Simulation summary

Task: estimate the DFT (r2SCAN) result for HfWC (space group P3m1) (remark: without LO-TO splitting).
Answer: highest optical phonon frequency at Γ 644 cm^-1

Task: estimate the PET-OMAD-S (machine-learned potential) result for α-nickel(II) sulfide (space group P6_3/mmc) (remark: without LO-TO splitting).
Answer: highest optical phonon frequency at Γ 285 cm^-1
As measured, NiS (R3m) has a highest zone-centre phonon of 370 cm⁻¹ (Raman).

Task: estimate the DFT (PBEsol) result for InI (space group Cmcm) (remark: without LO-TO splitting).
Answer: highest optical phonon frequency at Γ 88 cm^-1

Task: estimate the DFT (r2SCAN) result for PbLaO2Cl (space group Cmcm) (remark: without LO-TO splitting).
Answer: highest optical phonon frequency at Γ 536 cm^-1

Q: What does DFT (PBEsol) give for rhombohedral sodium azide (under an applied pressure of 3 GPa) (remark: without LO-TO splitting)?
A: The highest optical phonon frequency at Γ is 2294 cm^-1.

Q: What does DFT (PBEsol) give for HgZnS2 (space group P3m1) (remark: without LO-TO splitting)?
A: The highest optical phonon frequency at Γ is 327 cm^-1.

Task: estimate the DFT (PBEsol) result for MgZnO2 (space group R3m) (+0.75% equibiaxial strain in (0001)) (remark: without LO-TO splitting).
Answer: highest optical phonon frequency at Γ 537 cm^-1

Task: estimate the optB86b-vdW result for B2 ruthenium aluminide (remark: without LO-TO splitting).
Answer: highest optical phonon frequency at Γ 316 cm^-1

Task: estimate the LAK result for B2PSb (space group R3m) (+3% equibiaxial strain in (0001)) (remark: without LO-TO splitting).
Answer: highest optical phonon frequency at Γ 746 cm^-1

Q: What does DFT (r2SCAN) give for NaCl-type tin arsenide (under an applied pressure of 4.5 GPa) (remark: without LO-TO splitting)?
A: The highest optical phonon frequency at Γ is 109 cm^-1.

Task: estimate the CHGNet 0.3.0 (machine-learned potential) result for alpha-germanium telluride (+3% equibiaxial strain in (11-20)) (remark: doubtful; without LO-TO splitting).
Answer: highest optical phonon frequency at Γ 83 cm^-1
Measurements on unstrained GeTe (R3m) find a highest zone-centre phonon of 123 cm⁻¹ (Raman).

Task: estimate the DFT (PBEsol) result for TaMoN (space group P3m1) (remark: without LO-TO splitting).
Answer: highest optical phonon frequency at Γ 505 cm^-1

Q: What does PET-OMAD-S (machine-learned potential) give for RuCuNb2 (space group P4/mmm) (remark: without LO-TO splitting)?
A: The highest optical phonon frequency at Γ is 213 cm^-1.

Task: estimate the PET-OMat-S+D3(BJ) (machine-learned potential) result for In2GaN3 (space group Immm) (remark: without LO-TO splitting).
Answer: highest optical phonon frequency at Γ 535 cm^-1

Task: estimate the r²SCAN+rVV10 result for HfClF3 (space group P21/m) (remark: without LO-TO splitting).
Answer: highest optical phonon frequency at Γ 525 cm^-1

Q: What does PET-OMAD-S (machine-learned potential) give for W2CSi (space group P-6m2) (remark: without LO-TO splitting)?
A: The highest optical phonon frequency at Γ is 670 cm^-1.